EuRu4Sb12 (Im-3): calculated and measured properties

Lattice constant a: measured: 9.282 Å (filled skutterudite); 9.288 Å (single crystal, 296 K, single-crystal X-ray diffraction) | calculated: PBEsol 9.269 Å; RPBE 9.463 Å; PBE 9.399 Å; revPBE 9.444 Å; revPBE+D3 9.229 Å; LAK 9.51 Å; r2SCAN+D4 9.308 Å; r2SCAN+D3 9.289 Å; r²SCAN 9.341 Å; B3LYP 9.458 Å; HSE06 9.284 Å; HSEsol 9.211 Å; LDA 9.207 Å; PBE0 9.28 Å